Q: What does PET-MAD-S 1.6 (machine-learned potential) give for Sn2CdSe2Te (No. 156) ((0001)-plane biaxial strain: -1.5%)?
A: The softest optical mode frequency at q = 0 (negative if unstable) is 45.11 cm⁻¹.

Q: What does r2SCAN meta-GGA give for SnAu6Ba12 (No. 204)?
A: The logarithmic volume derivative of the magnetic moment is 2.28 and the inverse volume compressibility is 18.3 GPa.

Q: What does r2SCAN meta-GGA give for Pt3PdNi4 (No. 123)?
A: The computed energy gap including spin-orbit interaction is 0.00 eV.

Task: estimate the r2SCAN meta-GGA result for Mo2LaRbO8 (No. 126) (at 600 kelvin).
Answer: phonon frequency at which cumulative κ_lat reaches 50% of the total 50 cm⁻¹ and phonon frequency at which cumulative κ_lat reaches 90% of the total 187 cm⁻¹

Q: What does r²SCAN+rVV10 give for Ba3P4 (No. 43)?
A: The constant-volume specific heat (Cv, 298 K) is 0.304 kJ/(kg K).

Q: What does r2SCAN meta-GGA give for CuInHfSe3 (P21/m)?
A: The EFG V_zz (Cu) is 1.67 ×10²¹ V/m², the asymmetry parameter η of the Cu EFG tensor is 0.09, the magnitude of e²qQ/h at the Cu site is 8.89 MHz, the highest nuclear quadrupole resonance frequency of copper is 4.45 MHz, the EFG V_zz (In) is 2.10 ×10²¹ V/m² and the asymmetry parameter η of the In EFG tensor is 0.44.

Task: estimate the HSE06 + spin-orbit coupling result for electron transport in InN2H5F2 (No. 14).
Answer: thermopower S with 1e+18 carriers/cm³ at 600 K -480 uV/K, thermopower S with 1e+19 carriers/cm³ at 600 K -285 uV/K and thermopower S with 1e+20 carriers/cm³ at 600 K -115 uV/K

Q: What does r2SCAN meta-GGA give for Pt2FeTa (No. 123)?
A: The CIELAB lightness is 80, the CIELAB a* is 0.00, the CIE b* is 1 and the metric chroma C*_ab is 1.

Task: estimate the r2SCAN meta-GGA result for Sn2NbTi3 (No. 164).
Answer: shortest Ti–Sn bond length 2.75 Å and shortest Ti–Nb bond length 2.86 Å

Q: What does r2SCAN meta-GGA give for Rh2Ni6V (No. 12)?
A: The volume magnetization μ_0M is 0.47 T and the spin polarization P at the Fermi energy is -32 %.

Q: What does r2SCAN meta-GGA give for zinc blende SnGe?
A: The per-axis rms displacement of Sn atoms from equilibrium at 298 K is 0.101 Å and the per-axis rms displacement of Ge atoms from equilibrium at 298 K is 0.101 Å.

Task: estimate the DFT-LDA result for ZrHfN2O(100) surface (No. 107) (t_film = 6.0 Å).
Answer: CBM depth below vacuum 2.52 eV

Q: What does HSE06 + spin-orbit coupling give for electron transport in In2AuCuSe4 (No. 121)?
A: The maximum S²σ/τ at 600 K for abs(S) ≥ 100 μV/K is 1.9 ×10¹⁰ W/(m K² s) and the maximum S²σ/τ at 900 K for abs(S) ≥ 100 μV/K is 4.1 ×10¹⁰ W/(m K² s).

Task: estimate the HSE06 hybrid DFT result for YMnFeGe2 (I-4m2) (+0.75% biaxial strain in the (001) plane).
Answer: net spin moment 1.19 Bohr magnetons per atom

When Ba2YCu4O8 (Cmmm) is measured, the volume is 13.42 Å³/atom (11 K, diffraction).
Task: estimate the LAK result for Y-124 (Y124).
Answer: cell volume per atom 14.0 Å³/atom

Q: What does r2SCAN meta-GGA give for GaAuV2 (No. 123)?
A: The ⟨μ_spin(V)⟩ including induced moments is 1.82 μ_B.

Q: What does r²SCAN+U+rVV10 give for VMn5O12 (No. 12)?
A: The θ_CW is 146 K.

Q: What does r2SCAN meta-GGA give for silicon(IV) oxide (No. 36)?
A: The Froehlich coupling parameter of the electron polaron is 1.99, the polaronic binding energy of a conduction electron is 204 meV, the electron polaron mass is 0.89 m_e and the average LO phonon energy is 100 meV.

Task: estimate the r2SCAN meta-GGA result for MnZr2Hf3 (No. 65).
Answer: formation energy per atom 0.03 eV/atom

Q: What does r²SCAN + spin-orbit coupling give for PtP2O6 (Pmna)?
A: The spin-splitting energy ΔE (VB) is 0.00 meV, the spin-splitting coefficient α_VB is 0.00 eV Å, the conduction band spin-splitting energy is 0.00 meV and the CB spin-splitting coefficient α is 0.00 eV Å.

Q: What does r²SCAN+rVV10 give for CuRbPS4 (No. 140)?
A: The energy above the convex hull is 30 meV per atom, the cohesive energy is 3.62 eV/atom and the ρ is 2.59 g/cm³.

Task: estimate the r²SCAN + spin-orbit coupling result for GaRuCrHf (No. 216).
Answer: orbital contribution to the Hf magnetic moment with spins oriented along the a axis -0.017 μ_B, orbital contribution to the Cr magnetic moment with spins oriented along the a axis -0.041 μ_B and orbital contribution to the Ru magnetic moment with spins oriented along the a axis 0.010 μ_B

Q: What does r2SCAN meta-GGA give for Ni5Y2Ge3 (No. 36)?
A: The Drude plasma energy ħΩ_p is 2.65 eV, the square root of the mean-square Fermi velocity is 2.43 ×10⁵ m/s, the ρ_0λ product is 19.1 ×10⁻¹⁶ Ω m², the ω_p,min is 2.17 eV, the largest principal value of ω_p is 3.32 eV and the resistivity scaling figure of merit ρλ for the best axis is 12.3 ×10⁻¹⁶ Ω m².

Task: estimate the r²SCAN+rVV10 result for In3AlSb4 (I-42m).
Answer: per-axis rms displacement of In atoms from equilibrium at 0 K 0.043 Å, per-axis rms displacement of Al atoms from equilibrium at 0 K 0.055 Å and per-axis rms displacement of Sb atoms from equilibrium at 0 K 0.040 Å